Simulation summary

When monoclinic technetium bromide (TcBr2) in #12 is calculated with r2SCAN+rVV10, the energy separation between the two highest valence bands is 0.77 eV.
We ran r2SCAN+rVV10 on non-crystalline Ge0.25Te0.25Se0.5 (remark: a learned potential made the glass; this method failed its lab check; its conductivities tend to be low) and found that its harmonic (Allen-Feldman) thermal conductivity at 600 K is 0.132 W m-1 K-1.
When orthorhombic La-Li-Zn-Al compound LaLiZn2Al in #44 is calculated with PBEsol, the density of states N(E) averaged over approximately E_F ± 0.2 eV is 0.795 states/eV per atom, the Voigt–Reuss–Hill shear modulus is 22.60 GPa, the VRH Young's modulus is 59.87 GPa, the free-carrier plasma energy averaged over all directions is 4.083 eV, the product of resistivity and electron mean free path, averaged over directions is 12.55 10⁻¹⁶ Ω m² and the ν (Hill average) is 0.325.
We ran r2SCAN+U shifted to the HSE06 gap on tetragonal LaUO2Cl2 in #99 and found that its n_⊥c (λ = 589 nm) is 2.19 and its refractive index n_c at 589 nm is 2.12.
When tetragonal lanthanum yttrium indium nitride (La2YInN) in #123 is calculated with r2SCAN+rVV10, the formation enthalpy is -1.08 eV atom⁻¹.
When CuZnV2O7 in C2 is calculated with r2SCAN, the stiffness matrix element C46 is -6.4 GPa.
When trigonal titanium hafnium tantalum selenide (TiHfTaSe6) in #156 is calculated with LDA (VWN), the density of states N(E) averaged over approximately E_F ± 0.2 eV is 0.386 states/eV per atom.
When WMoC2 in Pmm2 is calculated with r2SCAN, the unit cell dimension a is 2.828 Å, the b lattice parameter is 2.911 Å, the c lattice constant is 5.043 Å, the crystal density is 12.15 g/cm3 and the avg. NN distance r_NN is 2.192 Å.
When tetragonal scandium gallium aluminum nitride (Sc2GaAlN4) in #82 ([110] axis strained uniaxially by +3%) is calculated with MACE-MPA-0 (machine-learned potential), the V/N is 12.9 Å3/atom.
When monoclinic Ti6C2O2N in #12 is calculated with r2SCAN, the electric field gradient (EFG) V_zz at nitrogen nuclei is 0.62 ×10²¹ V/m², the EFG asymmetry (N) is 0.19, the magnitude of the N quadrupole coupling constant is 0.309 MHz and the position of the highest-frequency peak in the nitrogen NQR spectrum is 0.246 MHz.
We ran r2SCAN on La2PdGa7 in P4mm and found that its plasma frequency is 3.17 eV, its RMS Fermi velocity is 5.61 ×10⁵ m/s, its ρ_0 × λ is 30.5 ×10⁻¹⁶ Ω m², its ω_p,min is 2.14 eV, its largest principal plasma frequency is 3.58 eV and its electrical resistivity times electron mean free path (ρ·λ) for transport along the best axis is 24.7 ×10⁻¹⁶ Ω m².
We ran r2SCAN on NaIrS2 in P-3m1 and found that its softest optical mode frequency at q = 0 (negative if unstable) is 124.6 cm^-1, its mean high-frequency relative permittivity is 8.479 and its long-wavelength refractive index n_∞ averaged over polarisation directions is 2.912.
We ran r2SCAN with HSE06 band edges on a niobium vacancy defect in monoclinic AlNbO4 and found that its (3+/2+) triple donor level above the valence band is 0.57 eV, its (3+/2+) triple donor level below the conduction band is 4.54 eV, its (2+/0) transition level above the valence band is 1.21 eV, its (2+/0) transition level below the conduction band is 3.91 eV, its (0/−) acceptor level above the valence band is 1.90 eV and its (0/−) acceptor level below the conduction band is 3.22 eV.
When orthorhombic samarium thorium sulfide (Sm2ThS5) in #62 is calculated with r2SCAN, the electric field gradient (EFG) V_zz at thorium nuclei is 15.8 ×10²¹ V/m², the EFG asymmetry (Th) is 0.26, the magnitude of the Th quadrupole coupling constant is 1189 MHz and the position of the highest-frequency peak in the thorium NQR spectrum is 352 MHz.
We ran HSE06 on K4Y3ScSe8 in R-3m and found that its calculated energy band gap is 2.58 eV.
We ran r2SCAN on orthorhombic beryllium cobalt aluminum oxide (BeCoAlO4) in #62 and found that its formation enthalpy is -2.52 eV atom⁻¹.
When trigonal Y6Al2SiS14 in #143 is calculated with r2SCAN shifted to the HSE06 gap, the n(0) is 2.49, the electronic dielectric constant is 6.18, the refractive index at 589 nm is 2.61, the birefringence in the long-wavelength limit is 0.015, the refractive-index anisotropy at 589 nm is 0.016 and the Abbe value is 16.
When hexagonal Sc-Al compound Sc5Al4 in #193 is calculated with r2SCAN, the saturation magnetisation μ_0M_s is 0.041 T and the spin polarization ratio at the Fermi level is 8 %.
When a neutral scandium vacancy defect in orthorhombic ScSbS3 in #62 is calculated with r2SCAN, the change in total supercell magnetisation on introducing a vacancy is 1 μB.
When cubic lanthanum zirconium oxide (La2Zr2O7) in #227 (biaxial ε_∥ = +1%, (001) plane) is calculated with PBEsol, the calculated minimum vertical band gap is 3.817 eV.
When PbCl2-type ThS2 in Pnma is calculated with PBE, the unit cell dimension a is 7.279 Å, the b lattice parameter is 4.300 Å and the c lattice constant is 8.649 Å. Experimentally, ThS2 (Pnma) has a = 7.263, b = 4.267, c = 8.617 Å (diffraction, on the paper's own axes).
When RbTcF8 in P4/nmm is calculated with r2SCAN with spin–orbit coupling, the r2SCAN E_g w/ SOC is 1.21 eV.
When monoclinic GeBr2F10 in #14 is calculated with r2SCAN and r2SCAN+rVV10, the frequency of the highest polar LO mode is 731 cm^-1.
We ran BEEF-vdW on tetragonal Ca4GeAs in #123 and found that its softest optical mode frequency at q = 0 (negative if unstable) is 78.00 cm^-1.
When monoclinic MnGeBr4 in #12 is calculated with r2SCAN+U+rVV10, the mean energy of the filled bromine 4p states measured from the valence band edge is -2.57 eV.
We ran r2SCAN on orthorhombic Ta-Rh compound Ta2Rh3 in #43 and found that its CIELAB lightness is 80, its CIELAB a* is 0.00, its CIELAB b* is 3 and its CIELAB chroma C* is 3.
We ran r2SCAN on hexagonal Mg-Pt-Al compound Mg2PtAl3 in #194 and found that its shear modulus is 59.5 GPa, its Young's modulus E is 149 GPa, its Poisson ratio is 0.26, its crystal density is 5.31 g/cm3, its inverse volume compressibility is 101 GPa and its universal anisotropy index A^U is 0.16.
We ran r2SCAN on Ag2PbGeS4 in Ama2 and found that its effective mass of holes in the c direction is 0.64 m₀, its effective mass of holes in the b direction is 0.88 m₀ and its a-axis hole effective mass is 2.8 m₀.
When C10H8Br2N2Pd in C2/c is calculated with r2SCAN+rVV10, the electric field gradient (EFG) V_zz at nitrogen nuclei is -4.00 ×10²¹ V/m², the EFG asymmetry (N) is 0.11, the magnitude of the N quadrupole coupling constant is 1.98 MHz, the position of the highest-frequency peak in the nitrogen NQR spectrum is 1.54 MHz, the electric field gradient (EFG) V_zz at bromine nuclei is 41.5 ×10²¹ V/m² and the EFG asymmetry (Br) is 0.11.
We ran LDA on trigonal magnesium lanthanum cobalt phosphide (MgLaCo2P2) in #164 and found that its V/N is 15.0 Å3/atom.
We ran PBEsol+D3(BJ) on monoclinic Sr2P2O2S3 in #12 (remark: doubtful) and found that its m_e* is 0.35 m₀.
We ran r2SCAN+rVV10 on monoclinic TlSb(CO3)2 in #15 and found that its hole effective mass along a direction 5° from [101] is 0.83 m₀, its effective mass of holes in the b direction is 2.4 m₀ and its hole effective mass along a direction 15° from [10−1] is 4.2 m₀.